Simulation summary

crystal	space group	theory	remark	formation energy per atom [eV/atom]	experiment
monoclinic Cs₃Se₆TbTm₂	C2/m	r²SCAN+rVV10	-	-2.0	-
Ag13Cd3	Amm2	r²SCAN+D4	-	0.0	-
TiCoNiAl	Pmmm	LAK	doubtful: it includes the strain energy of another functional's geometry	-0.4	-
monoclinic Al₉Co₃Y₂	C2/c	r2SCAN meta-GGA	-	-0.5	-
LiNbO3	P4mm	r2SCAN meta-GGA	-	-2.7	LiNbO3 (rhombohedral, R3c): formation enthalpy -1342 kJ/mol (powder, 298 K, oxide melt solution calorimetry with thermochemical cycle)
UNi2As2	P4/nmm	r2SCAN meta-GGA	-	-0.7	-
orthorhombic IrNb	Pnma	PET-OMat-S (machine-learned potential)	-	-0.5	-
orthorhombic CoZr₂	Cmcm	r2SCAN meta-GGA	-	-0.1	CoZr2 (I4/mcm): formation enthalpy -79.19 kJ/mol, or -0.2736 eV/atom (298 K, direct synthesis calorimetry)